Simulation summary

## Re$_{2}$WO$_{8}$ (P-3m1, #164)
r²SCAN+rVV10 results
remark: doubtful
formation energy: -1.67 eV per atom

## VTiSi (P4/nmm, #129)
PET-OMat-S (machine-learned potential) results
volume: 14.6 Å³ per atom

## stannous sulfate (P-1, #2), electrons in the conduction band
r²SCAN with spin–orbit coupling results
Seebeck coefficient at 900 K (doping 1e+18 per cm³): -695 μV/K
Seebeck coefficient at 900 K (doping 1e+19 per cm³): -497 μV/K
Seebeck coefficient at 900 K (doping 1e+20 per cm³): -303 μV/K
Seebeck coefficient at 900 K (doping 1e+21 per cm³): -136 μV/K

## Pd$_{6}$IrBa$_{12}$ (R-3, #148)
r2SCAN meta-GGA results
formation energy: -0.41 eV per atom

## FeMgLu$_{2}$O$_{6}$ (P-1, #2)
r²SCAN+U results
net magnetic moment: 0.00 μB per atom

## W (P6/mmm)
HSE06 hybrid DFT results
lowest optical phonon at the zone centre (negative if imaginary): -271.8 cm⁻¹

## G-phase Ni$_{16}$Zr$_{6}$Ge$_{7}$
r2SCAN meta-GGA results
plasma energy: 1.9 eV
root mean square Fermi speed: 0.20 ×10⁶ m/s
states of both spins at Fermi level: 0.50 per eV per atom
electron phonon coupling lambda: 0.24
transport electron phonon coupling: 0.25
phonon energy below which half of the transport coupling lies: 21 meV

## YScGaGe (Amm2)
r2SCAN meta-GGA results
states at the Fermi level: 0.40 per eV per atom

## Ga2SiSe (I-42d), interstitial H
DD-RSH-CAM results
transition level above valence band (+1/-1): 1.18 eV
transition level below conduction band (+1/-1): 0.64 eV

## RuTi2O6 (P312), +0.75% biaxial strain in the (0001) plane
PET-OMat-S (machine-learned potential) results
volume: 10.6 Å³ per atom

## Sn$_{4}$In$_{6}$Sr (P-6m2, #187)
r2SCAN meta-GGA results
plasma frequency: 4.38 eV
rms Fermi velocity: 6.64 ×10⁵ m/s
resistivity times mean free path: 19.0 ×10⁻¹⁶ Ω m²
lowest plasma frequency: 4.11 eV
highest plasma frequency: 4.87 eV
resistivity times mean free path along best axis: 15.5 ×10⁻¹⁶ Ω m²

## MnZnO$_{3}$ (Pnma, #62)
r²SCAN+U results
quadrupole coupling size (Mn): 20.2 MHz
highest NQR line (Mn): 5.40 MHz

## GeNb$_{2}$O$_{6}$ (R3, #146)
r2SCAN meta-GGA results
gap slope with pressure: -46.7 meV/GPa
calculated gap slope with log volume: 2.89 eV
calculated least direct gap slope with log volume: 2.68 eV
hydrostatic bulk modulus: 61.9 GPa

## amorphous Na$_{22.22}$Si$_{22.22}$O$_{55.56}$, Ti$_{\mathrm{Si}}$, site average
HSE06 hybrid DFT results
remark: this method missed its lab check; a learned potential made the glass; HSE06 spreads holes too much in silica; only 1 of 6 sites gave a value
vertical level above valence band (charge +1 to 0): 2.93 eV
vertical level below conduction band (charge +1 to 0): 2.33 eV

## KTO (Pm-3m, #221), +1% axial strain in the [111] direction
DFT-LDA results
volume: 12.4 Å³ per atom
experiment: unstrained KTaO3 (Pm-3m): volume = 12.69 Å³/atom (298 K, diffraction)

## Rb6GeCl8 (R-3)
r²SCAN+rVV10 results
hole mass (in the ab plane): 14 m_e
hole mass (along c): 27 m_e